Crystal & Space group & lab value & Method & Average volume per atom [Å³/atom] \\
\hline
NaFeZr2F11 & C2/m & volume 14.17 Å³/atom (293 K, diffraction) & r2SCAN & 14 \\